Calculated properties

r²SCAN+U+rVV10 shifted to the HSE06 gap gives K4VBr6 in R-3c an energy at which direct absorption first reaches 1 per micrometre of 4.26 eV, a computed blueshift of the absorption onset from the bandgap of 0.05 eV, an energy at which direct absorption first reaches 10 per micrometre of 5.78 eV, a coefficient of direct absorption for 589 nm light of 0.00 per μm and a theoretical maximum power conversion efficiency of a 0.5 μm thick solar cell from direct absorption of 0.0 %. r2SCAN meta-GGA predicts that Cu3Nb2O8 in P-1, no. 2 (T = 300 K) has a median heat-carrier MFP of 14 nm, a median phonon group velocity (heat-carrying modes) of 2.6 km/s and a τ_median of heat-conducting phonons of 4.7 ps. r2SCAN meta-GGA predicts that BaAl4O7 in Pnma, no. 62 (T = 600 K) has a cubic force at classical thermal amplitudes (% of harmonic) of 21, a percentage contribution of four-phonon processes to the scattering of heat-carrying phonons of 19 and a percentage contribution of tunneling to thermal conductivity of 55. r2SCAN meta-GGA gives LaNiAuGe2 in P4/nmm, no. 129 a density of states at the Fermi energy including spin-orbit interaction of 0.36 per eV per atom. GW (G₀W₀@r²SCAN) predicts that alpha-silver antimony sulfide in C2/c, no. 15 has a computed smallest direct gap of 2.35 eV, a renormalisation factor Z at the valence-band maximum of 0.76, a quasiparticle renormalization factor Z at the CBM of 0.78, a computed Eg^SOC of 2.24 eV and a computed minimum direct band gap with spin-orbit coupling of 2.32 eV. As measured, it has a band gap of 1.7 eV (miargyrite). HSE06 hybrid DFT predicts that V vacancy in BiZn2VO6 in P-1 has a (-1/-2) charge transition level above the VBM of 2.17 eV and a (-1/-2) charge transition level below the CBM of 1.87 eV. r²SCAN+U and HSE06 predicts that Ag2NiF4 in Pbam, no. 55 has a static relative permittivity of 8.4. r2SCAN meta-GGA predicts that SrLaTa2O3N3 in P1, no. 1 (remark: signs depend on the cell's orientation) has a piezo coefficient d11 of 9.4 pC/N, a piezo coefficient d12 of 4.9 pC/N, a piezo coefficient d13 of -22.0 pC/N, a piezo coefficient d14 of 5.9 pC/N, a piezo coefficient d15 of 17.1 pC/N and a piezo coefficient d16 of 15.2 pC/N. r2SCAN meta-GGA predicts that LaCuGe in P63/mmc has a mean Bader atomic volume of lanthanum of 22.4 Å3, a mean Bader atomic volume of copper of 17.8 Å3 and a mean Bader atomic volume of germanium of 25.9 Å3. DFT-LDA gives YFeO3 (yttrium orthoferrite) in R-3c, no. 167 a net magnetic moment μ of 0.20 μB per atom. r²SCAN+U predicts that CsFe(SO4)2 in P-3, no. 147 has a convex hull distance ΔE_hull of 0.0 meV/atom and a mass density of 3.43 g cm⁻³. AMSET without the carriers' screening of phonons (r²SCAN's bands fitted to HSE06's, with spin-orbit coupling) predicts that Cu2HgO2 in P41212 (temperature: 600, bands: hse06, carriers: holes, doping: 19) has an AMSET thermopower at 600 K for 10¹⁹ cm⁻³ hole doping of 572 μV/K, a p-type PF_max (AMSET, 600 K) of 7.3 μW/(cm K²), a maximum p-type power factor along the best axis at 600 K from AMSET of 10.9 μW/(cm K²), a p-type power factor anisotropy at 600 K (AMSET, best-axis peak over worst-axis value at the same doping) of 2.0 and a figure of merit zT at 600 K and optimal hole doping, using an assumed value of κl of 0.37. r²SCAN+U predicts that MgNiAs2O7 in P21/c, no. 14 has an E_form of -1.77 eV per atom. r²SCAN+rVV10 predicts that (B2P3H12)(BF4) in P1, no. 1 has a net magnetic moment μ of 0.00 μB per atom. r2SCAN meta-GGA gives Ca4BiSb3 in Pm-3m a photon-energy span of the optically clear window above the lowest-lying plasmon mode of 0.00 eV, a spectral width of the hyperbolic region of 0.00 eV, a chroma C* of 40, a CIELAB L* of 58, a CIE a* of 37 and a CIE 1976 colour parameter b* of 15. r²SCAN+rVV10 gives AcThTe6 in Amm2 a number of electrons in occupied 5s states per Te atom of 1.8, a centroid of the occupied Te 5s PDOS (EF = 0) of -11.32 eV, a number of electrons in occupied 5p states per Te atom of 4.2 and a centroid of the occupied Te 5p PDOS (EF = 0) of -2.99 eV. DFT (PBEsol) gives Ga3NAs2 in P3m1 (+2.4% biaxial strain in the (10-10) plane) a lowest zone-center optical phonon frequency (negative if imaginary) of 55.78 cm-1. r2SCAN meta-GGA gives Ca2MnO4 (dicalcium manganate) in I41/acd, no. 142 a maximum local magnetic moment of 2.38 μB, a magnetisation μ0M of 0.00 T and an E(lowest non-FM order) − E(FM) of -48 meV per magnetic atom. Experimentally, it has an ordered moment of 2.6 μB (for Mn, 1.5 K, neutron powder diffraction). r²SCAN+rVV10 predicts that In2USe3 in C2/m, no. 12 has a computed Eg^SOC of 0.00 eV. r2SCAN meta-GGA gives TiGeSi in Cmcm, no. 63 an E_form of -0.47 eV per atom. r2SCAN meta-GGA predicts that Ag2TeO5 in Cc has an incompressibility of 90 GPa. HSE06 with spin–orbit coupling gives electrons in Na2BO2(OH) in Pnma, no. 62 a (PF/τ)_max (300 K) of 3.1 ×10¹⁰ W/(m K² s), a (PF/τ)_max (600 K) of 8.6 ×10¹⁰ W/(m K² s) and a (PF/τ)_max (900 K) of 16 ×10¹⁰ W/(m K² s). r²SCAN+rVV10 predicts that Cs3NbTe2S2 in Fmm2, no. 42 has a Pugh's ductility index (B/G) of 2.92, a longitudinal sound velocity of 2.29 km/s, a shear sound velocity of 1.11 km/s, a Debye velocity of 1.25 km/s, a Debye temperature of 107 K and a minimum phonon thermal conductivity of 0.21 W m-1 K-1. r²SCAN+U gives LiCaCoF6 in C2/c (remark: elastically unstable) a C46 of -21.8 GPa. r²SCAN+U, quasi-harmonic to first order gives Bi2FeGaO6 in R3, no. 146 a r2SCAN+U mean linear CTE at 300 K of 9.8 ppm/K, a r²SCAN+U average coefficient of linear thermal expansion between 300 and 1000 K of 10.7 ppm/K, a r2SCAN+U Grüneisen parameter γ at 300 K of 1.13 and an αK_T at 300 K from r²SCAN+U of 3.09 MPa/K. r²SCAN+rVV10 gives amorphous Y45Ta24Ti22Sc9 oxide (remark: a learned potential made the glass) a k_min(300 K) in the Cahill-Pohl model of 0.98 W m-1 K-1, a Cahill–Pohl κ_min in the high-temperature limit of 1.1 W m-1 K-1, a longitudinal wave velocity of 5.34 km/s and a transverse acoustic velocity of 2.82 km/s. r²SCAN shifted to the HSE06 gap gives Cs3ZnF5 in I4/mcm, no. 140 an energy at which direct absorption first reaches 1 per micrometre of 7.33 eV, a computed blueshift of the absorption onset from the bandgap of 0.84 eV, an energy at which direct absorption first reaches 10 per micrometre of 8.35 eV, a coefficient of direct absorption for 589 nm light of 0.00 per μm and a theoretical maximum power conversion efficiency of a 0.5 μm thick solar cell from direct absorption of 0.0 %. r²SCAN+rVV10 predicts that La4BiCl5 in C2/m, no. 12 has a net magnetic moment μ of 0.00 μB per atom. r2SCAN meta-GGA predicts that Sr3InRhO6 in R-3c, no. 167 has a static relative permittivity of 12.7. HSE06 hybrid DFT predicts that a C substitutional adjacent to a C substitutional (CSi–CSi) in Si (silicon) (remark: shallow levels aren't counted) has a highest thermodynamically stable charge state of 0 e and a most negative thermodynamically stable charge state of -2 e. HSE06 with spin–orbit coupling predicts that holes in Tl2TeCl6 in Fm-3m has a Seebeck coefficient α for a doping density of 1e+18/cm³ at 900 K of 791 μV/K, a Seebeck coefficient α for a doping density of 1e+19/cm³ at 900 K of 592 μV/K, a Seebeck coefficient α for a doping density of 1e+20/cm³ at 900 K of 393 μV/K and a Seebeck coefficient α for a doping density of 1e+21/cm³ at 900 K of 189 μV/K. HSE06 hybrid DFT gives CoNi4Cu5 in C2/m, no. 12 a computed Eg of 0.00 eV.